As measured, SrZn2P2 (P-3m1) has a band gap of 1.7 eV (powder, diffuse reflectance). With G0W0 with spin-orbit coupling, we obtain for SrZn2P2 (space group P-3m1) a calculated band gap of 1.7 eV.